crystal	symmetry	system	theory	remark	Sommerfeld coefficient γ [mJ/(mol K²)]	experiment
GePdSi	#189	-	PBEsol+DMFT	-	3.135	-
MoB	I41/amd	-4.5% uniaxial strain along [001]	PBEsol+DMFT	-	1.740	unstrained MoB (phase not stated): Sommerfeld coefficient = 2.32 mJ/(mol K²)
FeNi2Te4	#12	(001)-plane biaxial strain: +2%	PBEsol+DMFT	-	23.121	-
CoSe2Ti6	#189	-	PBEsol+DMFT	-	18.243	-
CoFe3Mn2	#123	-	PBEsol+DMFT	-	43.116	-
Ni2Te	Cmcm	-	PBEsol+DMFT	-	10.443	-
RuPt3	P4/mmm	-	PBEsol+DMFT	-	13.624	-
Ni3InSn2	P6/mmm	-	PBEsol+DMFT	-	5.100	-
Al3Ni2	#139	-	PBEsol+DMFT	-	3.145	-
AlCo2Si	#225	under biaxial strain of +1.6% in the (110) plane, other dimensions fixed	PBEsol+DMFT	-	23.132	-
CuRhTe4	#10	at p = 4 GPa	PBEsol+DMFT	-	5.862	-
SrAgPdGe2	I-4m2	-	PBEsol+DMFT	-	5.130	-
nickel(II) sulfide (NiS)	#166	-	PBEsol+DMFT	-	4.052	NiS (NiAs type, P63/mmc): Sommerfeld coefficient = 6 mJ/(mol K²) (approximate, metallic high-temperature or high-pressure phase)
CaCo2P2	-	film with its surfaces parallel to the (100) planes, thickness ≈ 8 Å, indices referred to the ordered cell	PBEsol+DMFT	-	11.335	-
Ti2Ru3Al	P4/mmm	-	PBEsol+DMFT	-	6.024	-
CuHfNb	#129	-	PBEsol+DMFT	-	6.093	-
Al2CoNi2	-	film with its surfaces parallel to the (001) planes, about 7 Å thick, orientation given in the ordered crystal's axes, with platinum in place of the outermost nickel	PBEsol+DMFT	-	5.760	-
ordered Ta0.5Nb0.5C	#160	-	PBEsol+DMFT	-	0.454	-
WIrCoCu	F-43m	-	PBEsol+DMFT	-	20.584	-
2H-niobium disulfide (NbS2)	-	uniaxial [11-20] strain of +3%	PBEsol+DMFT	-	8.106	NbS2 (P63/mmc): Sommerfeld coefficient = 18.39 mJ/(mol K²) (below 10 K, from the heat capacity, on a polycrystal)
In2Pd6SbSn	#187	-	PBEsol+DMFT	-	11.64	-
HfMoTa2O8	P2/m	2 + 2 superlattice	PBEsol+DMFT	-	8.05	-
iron(II) sulfide (FeS)	#194	-	PBEsol+DMFT	doubtful: the result may owe much to the strain of another method's geometry	10.574	FeS (P4/nmm): Sommerfeld coefficient = 3.8 mJ/(mol K²) (from 0.4 to 15 K, from the heat capacity, on crystals)
Sc2Ni2Te	P-6m2	-	PBEsol+DMFT	-	11.230	-